{"formula": "Y2Au", "sg": "Pnma", "xc": "r2SCAN meta-GGA", "theoretical band gap [eV]": 0.0}
{"formula": "NaAg2BiTe4", "sg": "I-42m", "xc": "B3LYP", "remark": "doubtful: the run may have ended in a false, metastable or unconverged electronic or spin state", "theoretical band gap [eV]": 0.3}
{"formula": "hafnium zirconate", "sg": "P2_1", "case": "with the lattice vectors of HfTiO4", "xc": "r2SCAN meta-GGA", "theoretical band gap [eV]": 4.8}
{"formula": "SrSnI4", "sg": "C2/m", "xc": "r2SCAN+rVV10", "theoretical band gap [eV]": 2.5}
{"formula": "w-BN", "sg": "P63mc", "xc": "PW91", "theoretical band gap [eV]": 5.2, "measured": "BN (hexagonal layered, P63/mmc): band gap 6.08 eV (two-photon excitation spectroscopy)"}
{"formula": "Mo3B", "sg": "Cmcm", "xc": "DFT (PBEsol)", "theoretical band gap [eV]": 0.0}
{"formula": "SbVSe4", "case": "2D sheet, with the lattice vectors of SbNbSe4", "xc": "DFT (PBEsol)", "theoretical band gap [eV]": 0.0}
{"formula": "lead chloride fluoride", "sg": "P-6m2", "xc": "HSE06 hybrid DFT", "theoretical band gap [eV]": 4.0, "measured": "PbClF (P4/nmm): optical gap 4.59 eV (single crystal, transmission edge)"}
{"formula": "SrRh2B2", "sg": "Fddd", "xc": "r2SCAN meta-GGA", "theoretical band gap [eV]": 0.0}
{"formula": "AlBN2", "sg": "P-4m2", "case": "under biaxial strain of +4.5% in the (001) plane, other dimensions fixed", "xc": "HSE06@PBE", "theoretical band gap [eV]": 4.2}
{"formula": "(11-20)-oriented MgZnO2 surface", "sg": "R3m", "case": "4.9 Å thick", "xc": "r2SCAN meta-GGA", "theoretical band gap [eV]": 2.5, "measured": "MgZnO2 (alloy, P63mc): band gap 4.5 eV (film)"}
{"formula": "Ca3BN3", "sg": "P4/mmm", "case": "-3.6% biaxial strain in the (001) plane", "xc": "HSE06@PBE", "theoretical band gap [eV]": 1.6}
{"formula": "CaHf2SnO6", "sg": "R-3", "xc": "DFT (PBE)", "theoretical band gap [eV]": 3.4}
{"formula": "InGaO3", "sg": "R3c", "xc": "PBE0", "theoretical band gap [eV]": 4.1, "measured": "InGaO3 (β-Ga2O3 type, C2/m): band gap 3.3 eV (approximate)"}
{"formula": "FeSi4P4", "sg": "P1", "xc": "HSE06 hybrid DFT", "theoretical band gap [eV]": 1.9, "measured": "band gap 1.18 eV (powder, diffuse reflectance)"}
{"formula": "sodium indate", "sg": "P6_3/mmc", "xc": "DFT (PBE)", "theoretical band gap [eV]": 0.8, "measured": "NaInO2 (layered structure): band gap 3.9 eV"}